When Bi2TeI (R-3m) is calculated with optB86b-vdW, the V/N is 37.4 Å³ per atom.
We ran GFN1-xTB (tight binding) on trigonal ordered Ga₀.₅Al₀.₅P (#156) and found that its V/N is 21.9 Å³ per atom.
We ran r2SCAN+rVV10 on Tl2HgSnSe4 (I-42m) and found that its net spin moment is 0.00 μB per atom.
We ran DD-RSH-CAM on orthorhombic BK₂NaP₂ (#71) and found that its theoretical bandgap energy is 2.40 eV.
When Ge2Pb5C5 (P3m1) (at 1 GPa) is calculated with optB88-vdW, the V/N is 19.8 Å³ per atom.
We ran r2SCAN+rVV10 on trigonal MnNi₂S₂ (#164) and found that its ΔHf is -0.50 eV per atom.
Experimentally, SnO2 (cassiterite, P42/mnm) has a density of 6.99 g/cm³ (pure material). We ran rev-vdW-DF2 on trigonal tin dioxide (#164) and found that its crystallographic density Dx is 6.10 g/cm3 and its decomposition energy (negative if stable) is 196 meV/atom.
Measurements on ZrSi2 (Cmcm) find a volume of 16.79 Å³/atom (diffraction). We ran r2SCAN+rVV10 on ZrSi2 (Cmcm) and found that its V/N is 16.6 Å³ per atom.
When cubic Ga₇Pt₃ (#229) is calculated with r²SCAN, the V/N is 17.0 Å³ per atom.
Experimentally, SnS2 (P-3m1) has a band gap of 2.34 eV (indirect absorption edge at 5-300 K). We ran HSE03 on cubic tin disulfide (#205) and found that its theoretical bandgap energy is 0.00 eV.
We ran r²SCAN on Ca2Zr3S8 (R-3m) and found that its net spin moment is 0.00 μB per atom.
We ran TASK on α-beryllium oxide (at p = 3 GPa) and found that its electron band mass is 0.61 m_0.
We ran PBEsol+DMFT at 600 K with a fixed double counting on D022 VNi3 (I4/mmm) and found that its magnetic-ion character at the poorer band edge in DMFT, set to 0 if gapless or if a wide band determines the gap is 0.0 %.
When tetragonal N₄TiW₂Zr (#119) (at the lattice parameters of ZrTiNb₂N₄) is calculated with r²SCAN, the N(E) within ~0.2 eV of EF is 0.550 states/eV per atom.
When monoclinic AlBi₂GaO₆ (#8) is calculated with r2SCAN+rVV10, the theoretical bandgap energy is 2.52 eV.
When Li2IBr (I-42d) is calculated with r2SCAN+rVV10, the crystallographic density Dx is 3.24 g/cm3, the decomposition energy (negative if stable) is 15 meV/atom and the cohesive energy is 3.07 eV per atom.
Experiment gives Cu2HgS4Si (Pmn21) a density of 5.2271 g/cm³ (orthorhombic, X-ray density). We ran HSE06 on orthorhombic Cu₂HgS₄Si (#31) and found that its theoretical direct band gap is 1.69 eV, its theoretical Eg (with SOC) is 1.68 eV, its crystallographic density Dx is 5.14 g/cm3 and its decomposition energy (negative if stable) is -32 meV/atom.
We ran vdW-DF-cx on the trigonal Al₄As₂PSb(112̄0) surface (#156) (thickness t = 8.2 Å) (remark: doubtful: it includes the strain energy of another functional's geometry) and found that its surface energy σ is 0.76 J/m2.
When LaH2 (Fm-3m) is measured, the resistivity is 30 μΩ cm (295 K). When cubic lanthanum dihydride is calculated with PBEsol, the electrical resistivity at 300 K is 16.3 μΩ·cm.
When KLiO (Cmce) is calculated with r2SCAN+rVV10, the theoretical direct band gap is 3.32 eV.
When tetragonal MoNb (#129) (m/n superlattice, m = 4, n = 4) is calculated with PBEsol, the V/N is 16.3 Å³ per atom.
When cubic HfPtSi (#216) is calculated with PBEsol, the second-order elastic constant C44 is 84.44 GPa, the ν_VRH is 0.323, the polycrystalline longitudinal sound velocity is 4.718 km/s, the transverse elastic wave velocity in the polycrystal is 2.415 km/s and the Debye characteristic temperature from elastic data is 304.8 K.
When rhombohedral lithium hexafluoroarsenate (#148) is calculated with PBEsol, the lowest ω_opt(Γ) (< 0 if imaginary) is 90.14 1/cm.
We ran r2SCAN+rVV10 on NaMgH3 (R-3c) and found that its crystallographic density Dx is 1.53 g/cm3, its decomposition energy (negative if stable) is -18 meV/atom and its cohesive energy is 2.30 eV per atom.
When trigonal CaMg₂Sb₂ (#164) is calculated with PBEsol+D3(BJ), the mh* (harmonic average over directions) is 0.212 m_0.
As measured, In0.5Ga0.5N (alloy, wurtzite, P63mc) has a band gap of 1.75 eV (film, 295 K, optical absorption). We ran HSE06@PBE on tetragonal ordered In₀.₅Ga₀.₅N (#115) (+1% isotropic strain within the (110) plane) and found that its theoretical bandgap energy is 1.24 eV.
We ran r²SCAN on trigonal ordered Mg₁.₅Cd₁.₅O (#164) and found that its V/N is 15.2 Å³ per atom.
We ran SCAN on trigonal ordered Ge₀.₂₅Si₀.₇₅ (#156) and found that its theoretical bandgap energy is 0.61 eV.
We ran r²SCAN on tetragonal BaCs₄O₁₂U₃ (#119) and found that its V/N is 20.6 Å³ per atom.
We ran PBE on O3-sodium cobalt oxide and found that its mh* (harmonic average over directions) is 3.764 m_0.
As measured, unstrained PbS0.5Se0.5 (alloy, Fm-3m) has a band gap of 0.33 eV (300 K). We ran HSE06 on trigonal ordered PbS₀.₅Se₀.₅ (#156) (at the lattice parameters of Hg₂SSe) and found that its theoretical lowest direct bandgap is 1.476 eV.
We ran GFN1-xTB (tight binding) on a neutral vacancy on the C sublattice (site 4 of 4) in trigonal ordered Ge₀.₂₅Si₀.₇₅C (#156) (supercell of 32 atoms) and found that its theoretical gap between the highest occupied and lowest unoccupied levels is 0.000 eV.